TaBaFrS4 in #11
functional: r2SCAN+rVV10
average volume per atom: 32.3 Å³ per atom

Cs3TlS2O8 in #164
functional: r²SCAN
average volume per atom: 20.0 Å³ per atom

Y2La3Se6 in #166
functional: r2SCAN+rVV10
average volume per atom: 28.3 Å³ per atom

calcite-type FeBO3 in #167
functional: r2SCAN+U+rVV10
average volume per atom: 8.9 Å³ per atom
measured: volume = 8.95 Å³/atom (diffraction)

cubic perovskite FeCaO3 in #221
functional: HSE
average volume per atom: 10.7 Å³ per atom

SnFe4TaTiGe in #123
functional: r²SCAN
average volume per atom: 13.6 Å³ per atom

TlSO5H in #1
functional: r²SCAN
average volume per atom: 12.4 Å³ per atom

HgCd2SSe2 in #156
functional: r2SCAN+SOC
average volume per atom: 27.8 Å³ per atom

KGe3As3 in #62
functional: r2SCAN+rVV10
average volume per atom: 25.3 Å³ per atom

PtBaO3 in #63
functional: GGA-PBEsol
average volume per atom: 13.5 Å³ per atom

InWTi2 in #123
functional: r²SCAN
average volume per atom: 17.4 Å³ per atom

Sn8AuCu in #21
functional: r²SCAN
average volume per atom: 24.7 Å³ per atom

NiLa2O3F2 in #66
functional: r2SCAN+U
average volume per atom: 13.3 Å³ per atom

Ga2Sc5Ge in #140
functional: r²SCAN
average volume per atom: 20.4 Å³ per atom

In2CuSc in #63
functional: r2SCAN+rVV10
average volume per atom: 19.4 Å³ per atom

ZnMgCl2 in #12
functional: PET-OMat-S (machine-learned potential)
average volume per atom: 29.9 Å³ per atom

PdNiLa4 in #124
functional: r²SCAN
average volume per atom: 28.2 Å³ per atom

C8H16Au2N8Pt in P-1
functional: r2SCAN+rVV10
average volume per atom: 10.3 Å³ per atom
measured: volume = 10.82 Å³/atom (90 K, diffraction)

Ce2KRb3Se6 in #12
functional: r2SCAN+rVV10
average volume per atom: 33.0 Å³ per atom

Al2Cu2PtIrTi2 in #115
functional: r²SCAN
average volume per atom: 14.1 Å³ per atom

InBiFr2I6 in #225
functional: r2SCAN+rVV10
average volume per atom: 48.0 Å³ per atom

TaNbWMo in F-43m
functional: DFT-LDA
average volume per atom: 16.0 Å³ per atom

SiN2 in #205, (001)-plane biaxial strain: +2.4%
functional: DFT-LDA
average volume per atom: 7.5 Å³ per atom

PbGe9 in #119, (100)-plane biaxial strain: -0.5%
functional: MACE-MPA-0 (machine-learned potential)
average volume per atom: 24.8 Å³ per atom